{"formula": "Ba4PtTi2O10", "sg": "Cmce", "case": "at 300 K", "xc": "r²SCAN", "κph ∥ a [W m⁻¹ K⁻¹]": 2.3, "lattice thermal conductivity along [010] [W m⁻¹ K⁻¹]": 1.4, "lattice thermal conductivity along [001] [W m⁻¹ K⁻¹]": 2.0}
{"formula": "V3O2F5", "sg": "Immm", "case": "at 300 K", "xc": "r²SCAN+U", "lattice component of thermal conductivity (κl) [W m⁻¹ K⁻¹]": 9.9, "monoisotopic lattice thermal conductivity [W m⁻¹ K⁻¹]": 9.9, "lattice thermal conductivity at a grain size of 100 nm [W m⁻¹ K⁻¹]": 5.5, "phonon thermal diffusivity [mm²/s]": 4.8, "heat capacity at constant volume (Cv) [MJ/(m³ K)]": 2.06, "heat-capacity-weighted anharmonic phonon linewidth as a percentage of frequency": 1.6}
{"formula": "CaCd2Sb2", "sg": "P-3m1", "case": "at 300 K", "observed": "thermal conductivity 1.06 W/(m K) (295 K, less the electrons' part, measured total less a negligible Wiedemann-Franz part)", "xc": "r²SCAN+rVV10", "κph ∥ a [W m⁻¹ K⁻¹]": 2.4, "lattice thermal conductivity along [010] [W m⁻¹ K⁻¹]": 2.4, "lattice thermal conductivity along [001] [W m⁻¹ K⁻¹]": 1.8}
{"formula": "SrV2P4O14", "sg": "P-1", "case": "at 300 K", "xc": "r²SCAN+U", "lattice component of thermal conductivity (κl) [W m⁻¹ K⁻¹]": 2.7, "monoisotopic lattice thermal conductivity [W m⁻¹ K⁻¹]": 2.7, "lattice thermal conductivity at a grain size of 100 nm [W m⁻¹ K⁻¹]": 2.4, "phonon thermal diffusivity [mm²/s]": 1.3, "heat capacity at constant volume (Cv) [MJ/(m³ K)]": 2.15, "heat-capacity-weighted anharmonic phonon linewidth as a percentage of frequency": 2.2}